[measured] BaSe (rock salt, Fm-3m, 8 atoms per cell, X-ray diffraction): unit cell volume = 288.8 Å³, or 36.10 Å³ per atom
[measured] CdNi (Fd-3m, Z = 48, 293 K, diffraction): unit cell volume = 1479 Å³, or 15.41 Å³ per atom
[measured] BH4C6NClO2F3 (C2/c, 144 atoms per cell, 120 K, diffraction): unit cell volume = 1753 Å³, or 12.17 Å³ per atom
[measured] TiS2 (CdI2 type, P-3m1, Z = 1): unit cell volume = 56.96 Å³, or 18.99 Å³ per atom
[measured] YVO4 (wakefieldite, I41/amd, Z = 4): unit cell volume = 317.5 Å³, or 13.23 Å³ per atom
[measured] LiNH2 (α, tetragonal, I-4, Z = 8): unit cell volume = 259.7 Å³, or 8.11 Å³ per atom
[measured] Ho2CuB4O10 (P21/c, 34 atoms per cell, diffraction): unit cell volume = 308.7 Å³, or 9.08 Å³ per atom
[measured] KCoSO4F (Pna21, 64 atoms per cell, 295 K, diffraction): unit cell volume = 908.8 Å³, or 14.20 Å³ per atom
[measured] Ru2B3 (P63/mmc, 10 atoms per cell, neutron powder diffraction): unit cell volume = 93.66 Å³, or 9.37 Å³ per atom
[measured] Dy3Ag4Sn4 (Immm, Z = 2, powder diffraction): unit cell volume = 498.6 Å³, or 22.66 Å³ per atom
[measured] CuI (zinc blende (gamma), F-43m, 8 atoms per cell, single crystal, X-ray diffraction): unit cell volume = 221.8 Å³, or 27.72 Å³ per atom
[measured] PrTiGe (P4/nmm, 6 atoms per cell, diffraction): unit cell volume = 133.4 Å³, or 22.24 Å³ per atom
[measured] Lu2O3 (D5_3 (bixbyite type), Ia-3, Z = 16, diffraction): unit cell volume = 1122 Å³, or 14.02 Å³ per atom
[measured] GePd (Pnma, 8 atoms per cell, diffraction): unit cell volume = 126 Å³, or 15.75 Å³ per atom
[measured] EuBr2 (P4/n, 30 atoms per cell, X-ray diffraction): unit cell volume = 950.8 Å³, or 31.69 Å³ per atom
[measured] InLi (NaTl type, Fd-3m, 16 atoms per cell): unit cell volume = 312.9 Å³, or 19.56 Å³ per atom
[measured] Al3Zr (D0_23, I4/mmm, 16 atoms per cell): unit cell volume = 278.2 Å³, or 17.39 Å³ per atom
[measured] Ga2Pt (Fm-3m, Z = 4, diffraction): unit cell volume = 206.5 Å³, or 17.21 Å³ per atom
[measured] BeF2 (quartz type, P3121, Z = 3, 473 K): unit cell volume = 102.1 Å³, or 11.34 Å³ per atom
[measured] MnH6SO6 (Pnma, Z = 4, diffraction): unit cell volume = 525.8 Å³, or 9.39 Å³ per atom
[measured] Nb3Cl8 (P-3m1, Z = 2, 300 K, synchrotron powder XRD): unit cell volume = 483.9 Å³, or 22.00 Å³ per atom
[measured] GaAs (cubic, F-43m, 8 atoms per cell): unit cell volume = 180.7 Å³, or 22.59 Å³ per atom
[measured] TmAl2 (Fd-3m, 24 atoms per cell, powder XRD): unit cell volume = 469.7 Å³, or 19.57 Å³ per atom
[measured] PdMg (B2, Pm-3m, 2 atoms per cell): unit cell volume = 30.37 Å³, or 15.19 Å³ per atom